Simulation summary

BaCu2Al (space group R-3m, no. 166) (+2.25% [0001] uniaxial strain, lateral dimensions fixed) was studied in LDA, where its calculated band gap equals 0.00 eV.
Within r²SCAN, La6Ga2Al (space group Immm) is found to have a calculated band gap of 0.00 eV.
Within r²SCAN+rVV10, Mg3V2O8 (space group Cmce, no. 64) (ε_biax = +1% in the (100) plane) is found to have a calculated band gap of 3.71 eV. When unstrained Mg3V2O8 (Cmce) is measured, the optical gap is 3.85 eV (fundamental absorption boundary, optical absorption).
Within r²SCAN, BaCaSi (space group P4/nmm, no. 129) is found to have a calculated band gap of 0.21 eV.
The (001) surface of Rb2CaBr4 (space group C2/m) (8.1 Å film) was studied in HISS, where its calculated band gap equals 5.53 eV.
NaCl-type RbI was studied in DD-PBE0, where its calculated band gap equals 6.26 eV. In the lab, it shows a band gap of 6.1 eV (rocksalt).
CdI2-type TiCl2 was studied in HSE, where its calculated band gap equals 2.67 eV.
Within HSEsol+SOC, LaYGaGe (space group C2, no. 5) is found to have a calculated band gap of 0.00 eV.
RuNi5(001) (space group Pmmn, no. 59) (10.0 Å thick layer) was studied in HISS, where its calculated band gap equals 0.00 eV.
Ra2MnAs2 (space group Ibam, no. 72) was studied in HSE, where its calculated band gap equals 1.29 eV.
Li2Tl2SeS3 (space group C2) was studied in r²SCAN, where its calculated band gap equals 1.42 eV.
Within r²SCAN+U, TlCu2O2 (space group Imma) is found to have a calculated band gap of 1.21 eV.
monoclinic AgCNS ([100] axis strained uniaxially by +1.5%) was studied in evGW0@r²SCAN, where its calculated band gap equals 3.92 eV. When AgCNS (C2/c) is measured, the band gap is 3.4 eV (powder, nanostructure, diffuse reflectance).
Within evGW0@r²SCAN, YTlPbI6 (space group P312, no. 149) is found to have a calculated band gap of 4.62 eV.
C4H8GeO8 (space group P21/c) was studied in r²SCAN+rVV10, where its calculated band gap equals 5.54 eV.
Within HSE, Ag2HgGeTe4 (space group I-42m) is found to have a calculated band gap of 0.23 eV.
Ta5Cr4Ni (space group P4/mmm, no. 123) was studied in HSE, where its calculated band gap equals 0.00 eV.
ordered Cd0.4Zn0.6S0.6Se0.4 (space group Imm2, no. 44) (biaxially strained by +3% in the (010) plane, cell otherwise fixed) was studied in GGA-PBEsol, where its calculated band gap equals 0.89 eV.
Within r²SCAN, Y3Mg3Rh2Zn (space group P-62m) is found to have a calculated band gap of 0.00 eV.
C9H14O5 (space group P21, no. 4) was studied in HSE, where its calculated band gap equals 5.86 eV.
CsErZnSe3 (space group Cmcm, no. 63) was studied in vdW-DF-cx (remark: 4f levels left out), where its calculated band gap equals 2.13 eV. Experiment gives it an optical gap of 2.56 eV (for the face normal to the 10.9 Å axis, at an unstated temperature, by optical absorption, on a single crystal).
TlYCl6 (space group R-3, no. 148) was studied in HSE, where its calculated band gap equals 3.25 eV.
K3AuBr2 (space group I4/mmm, no. 139) was studied in HSE, where its calculated band gap equals 3.50 eV.
Within r²SCAN, Ni9CuAl2 (space group P4/mmm) is found to have a calculated band gap of 0.00 eV.